Formula & Space group & System & Theory & Remark & Result & observed \\
\hline
tetragonal Zr$_2$Pt$_2$AlSb & #122 & - & r2SCAN shifted to the HSE06 gap & - & calculated absorption threshold measured from the band-gap energy 0.14 eV; absorption threshold for vertical transitions at α = 10 μm⁻¹ 2.10 eV; coefficient of direct absorption for 589 nm light 10 per μm; ideal solar cell efficiency for a 0.5 μm thick absorber with direct absorption only 27.4 % & - \\
orthorhombic LaNiIn$_2$Si & #44 & - & MACE-MPA-0 (machine-learned potential) & - & E$_{form}$ -0.35 eV per atom & - \\
orthorhombic Ca$_2$Rh$_3$Ir$_2$B$_4$ & #69 & - & r2SCAN meta-GGA & - & real part ε$_1$ of the complex permittivity for 633 nm light 2.9; Im(ε) at 633 nm 19 & - \\
CaCl2-type RuO$_2$ & - & - & r2SCAN+rVV10 & - & average volume per atom 10.4 Å^3/atom & RuO2 (P42/mnm): volume = 10.45 Å³/atom (diffraction) \\
orthorhombic Ru$_2$PtAl$_3$ & #65 & P = 4.5 GPa & r2SCAN meta-GGA & - & lattice constant a 4.162 Å; lattice parameter b 12.52 Å; c-axis length 3.042 Å; theoretical density 10.02 g/cm³; mean nearest-neighbour distance 2.552 Å; distance from aluminum to the closest atom in its first coordination shell 2.541 Å & - \\
MoNi3 & Pmmn & - & r2SCAN meta-GGA & - & S$_{11}$ at 0 K 2.82 1/TPa; S$_{22}$ at 0 K 3.13 1/TPa; S$_{33}$ at 0 K 3.24 1/TPa; S$_{12}$ at 0 K -0.65 1/TPa; S$_{13}$ at 0 K -0.77 1/TPa; S$_{23}$ at 0 K -1.17 1/TPa & - \\
cubic CoAsTe & #198 & - & r2SCAN meta-GGA & - & average volume per atom 17.9 Å^3/atom & - \\
orthorhombic ScTiB$_4$ & #71 & - & r2SCAN meta-GGA & - & Sc 3d partial density of states at the Fermi level per eV per Sc atom 0.34; Ti 3d partial density of states at the Fermi level per eV per Ti atom 0.61; B 2p partial density of states at the Fermi level per eV per B atom 0.073 & - \\
cubic SiF$_4$ & #217 & - & HSE06+D3 & - & lowest optical-branch frequency at the BZ center (negative for an imaginary mode) 108.1 1/cm & - \\
orthorhombic MgMnO$_4$ & #63 & - & r2SCAN meta-GGA & - & largest atomic magnetic moment 0.84 μ_B; magnetization 0.16 T; absolute value of the spin polarization at E$_F$ 100 %; min(E$_{non}$-FM) − E$_{FM}$ 27 meV per magnetic atom & - \\
monoclinic La$_4$Ga$_4$SeS & #12 & - & r2SCAN meta-GGA & - & lowest optical-branch frequency at the BZ center (negative for an imaginary mode) 84.37 1/cm & - \\
Ru5Rh & C2/m & - & mBEEF & - & average DOS within approximately ±0.4 eV of the Fermi level 0.852 states/eV per atom & - \\
tetragonal BiOCl (001)/hexagonal Ti (10$\bar{1}$1) junction & - & - & r2SCAN+rVV10 & this method missed its lab check & static dielectric constant ε$_⊥$ of the film perpendicular to its plane 11.8 & - \\
cubic Sr$_2$AuAs & #225 & - & r2SCAN+D3(BJ) & - & calculated electronic band gap 0.73 eV & - \\
TiRu2MoN4 & P3m1 & - & v2-sregTM & - & average DOS within approximately ±0.2 eV of the Fermi level 0.700 states/eV per atom & - \\
SrPo & Fm-3m & - & r2SCAN+rVV10 & - & E$_{form}$ -1.76 eV per atom & - \\